LDA run on CsCuNpS₃ in Cmcm finished: V/N = 23.9 A^3/atom [lab value: volume 25.55 Å³/atom (100 K, diffraction)]
r2SCAN run on ClF₄Ge₂ in P1 finished: V/N = 18.8 A^3/atom
r2SCAN+rVV10 run on SnTe₃Zr in Pnma finished: V/N = 33.0 A^3/atom
PET-OMAD-S (machine-learned potential) run on AgCu₃Ge₄Zr₂ in C222 finished: V/N = 15.8 A^3/atom
PBEsol run on Pb₃Pd₂Zr in Fmm2 finished: V/N = 21.8 A^3/atom
r2SCAN run on CoAl4 in Cmmm finished: V/N = 14.9 A^3/atom
PET-MAD-S 1.6+D3(BJ) (machine-learned potential) run on C₄N₄O₄Sn in P2₁/c finished: V/N = 14.2 A^3/atom
r2SCAN+rVV10 run on AuBrCl in P2₁/c finished: V/N = 25.4 A^3/atom